Compound; Space group; System; Theory; Remark; Calculated band-gap energy [eV]; experimental value
YAgTe2; P-421m; -; DD-RSH-CAM with spin-orbit coupling; -; 1.46; -
Ba2 Mn1 O6 Te1; Fm3̄m; -; HSE06; not the ground state; 2.31; -
Ge1 Hg2 Se4; Pc; -; r2SCAN+rVV10; -; 0.75; Ge1 Hg2 Se4 (low-temperature tetragonal, I-4): band gap 1.17 eV
Mg1 O9 V3; C2/c; -; HSE06; -; 1.12; -
stannite Cu₂ZnGeTe₄; -; -; HSE06; -; 0.50; -
As4 Ba3 Ti1; Pnma; -; r2SCAN+rVV10; -; 0.74; -
In1 P1 S4; I4̄; at the r²SCAN equilibrium geometry; r2SCAN0; -; 4.47; band gap 3.44 eV
Br4 C1 Cl1 Sc2 Y2; C2/m; -; HSE06; -; 0.00; -
Br5 Rb3 Tl2; C2/m; -; HSE06; -; 4.17; -
Mo1 P2; C2/m; -; HSE06; -; 0.00; Mo1 P2 (orthorhombic Cmc21): band gap 0 eV (metallic, no gap)
Ni4 Ti1; I4/m; -; PBEsol; -; 0.00; -
F4 Tl1; C2/m; -; HSE06; -; 4.37; -
PbCr4S8; C2/m; -; HSE06; -; 0.00; -
C₁₀H₁₀FeN₄O₁₀; P1̄; under 1.5 GPa pressure; HSE06; -; 2.29; -
ordered Mg₀.₅Zn₀.₅Se₀.₂₅Te₀.₇₅; P4̄m2; +0.75% [100]/[001] shear strain; HSE06; -; 2.52; -
Cs1 I1 O3; R3m; -; r²SCAN; -; 3.51; band gap 4.2 eV (powder)
Cu1 Pd2 Sc3; P4/mmm; -; vdW-DF3-opt1; -; 0.00; -
CsNpTiS4; P-1; -; HSE06; -; 2.45; -
Li2SiSSe2; Imm2; on the lattice of Li2GeSSe2; HSE06; -; 1.35; -
Al1 As3 Hg1 Si1; C222; -; r2SCAN+rVV10; -; 0.41; -
Br5 La4 Pt1; P1̄; -; HSE06; -; 0.40; -
Mo1 O2 Sc1; P1̄; spin polarisation off; r²SCAN; -; 0.00; -
MoNi3; P63/mmc; -; TPSS; -; 0.00; -
Cs2 F6 K1 Yb1; Fm3̄m; -; r²SCAN; -; 1.22; -
Co1 Mg3 Ni2 Pt6; C2/m; -; HSE03; -; 0.00; -
Ga6 In1 P7; R3m; under 6 GPa pressure; HISS; -; 2.05; -
ordered CuIn₀.₅Al₀.₅Te₂(100) slab; I4̄; 6.1 Å thick film; HSE06; -; 1.51; -
Bi2CoAlO6; R3; -; r2SCAN+rVV10; -; 1.58; -
MnAuSn2; P-3m1; -; r²SCAN; -; 0.00; -
O8 Pr2 Se2 Ta3; Pnnm; -; r²SCAN; 4f levels left out; 1.35; -
BaB2SiTe6; P1; on the lattice of BaB2SiSe6; M05-2X; -; 3.35; -
W2MoS4Te2; Cm; sheet, 2 layers; r2SCAN+D3(BJ); -; 0.44; -